Q: What does r2SCAN+U give for hexagonal Ba₅Cr₃O₁₂F (space group P6₃, no. 173)?
A: The bulk over shear modulus is 2.40, the longitudinal sound speed is 4.58 km/s, the transverse sound speed is 2.37 km/s, the mean sound speed is 2.65 km/s, the Debye temperature is 304 K and the minimum lattice thermal conductivity is 0.77 W/(m K).

Q: What does r2SCAN give for tetragonal Nb₅Cu₄Ge₄ (space group I4/m, no. 87)?
A: The mean Bader basin volume (Nb) is 15.6 Å³, the mean Bader basin volume (Cu) is 12.2 Å³ and the mean Bader basin volume (Ge) is 17.1 Å³.

Q: What does r2SCAN give for tetragonal Zr₅Co₂Au (space group I4/mcm, no. 140)?
A: The states at the Fermi level per eV per atom of its element (Zr 4d) is 0.69, the states at the Fermi level per eV per atom of its element (Co 3d) is 0.54 and the states at the Fermi level per eV per atom of its element (Au 5d) is 0.062.

Task: estimate the r2SCAN+rVV10 result for tetragonal MoSi₂(001) on top of monoclinic InTaO₄(010) (remark: this method failed a lab check: work of separation).
Answer: work of separation 1.98 J/m²

Q: What does r2SCAN+rVV10 give for the Mössbauer hyperfine parameters of 189Os in trigonal RbKOsCl₆ (space group P312, no. 149)?
A: The isomer shift against a source of ¹⁸⁹Ir (Os) is 1.03 mm/s.

Q: What does PBEsol+U give for TiNbO4 (space group I41md)?
A: The highest polar longitudinal frequency is 793 cm-1.

Q: What does rMS-RPBEl give for orthorhombic Zr₅Al₃ (space group Fmmm, no. 69) (remark: doubtful: it includes the strain energy of another functional's geometry)?
A: The energy of formation is -0.32 eV per atom.
Experiment gives Zr5Al3 (I4/mcm) a formation enthalpy of -384 kJ/mol (Knudsen effusion).

Task: estimate the r2SCAN+rVV10 with HSE06 band edges result for a Te monovacancy (VTe) in monoclinic Cd₃Te₂Se (space group Cc, no. 9) (site 4a at 0.38 0.25 0.64) (remark: further charges may be stable).
Answer: zero phonon line (electron capture at charge +1) 1.10 eV and mean phonon energy (electron capture at charge +1) 10 meV

Q: What does HSE06 give for amorphous Si₁₉.₅Al₁₃.₁Ti₂.₈O₆₄.₅ (remark: a learned potential made the glass)?
A: The calculated gap with tail states is 4.789 eV.

Q: What does r2SCAN+U shifted to the HSE06 gap give for triclinic Ho₅V₂O₁₂ (space group P-1, no. 2) (remark: 4f levels left out)?
A: The calculated onset above band gap is 0.00 eV, the onset of direct absorption at 10 per μm is 1.80 eV and the efficiency of an ideal solar cell 0.5 μm thick by direct absorption is 11.8 %.

Task: estimate the r2SCAN+rVV10 result for rhombohedral Ba₃Bi₂ (space group R-3c, no. 167).
Answer: mean electron mass 0.21 electron masses

Q: What does r2SCAN give for orthorhombic Cu₄Se₅S (space group Pmmn, no. 59)?
A: The field gradient Vzz (S) is 5.52 ×10²¹ V/m², the field gradient's asymmetry (S) is 0.69, the quadrupole coupling size (S) is 9.27 MHz and the highest NQR line (S) is 4.99 MHz.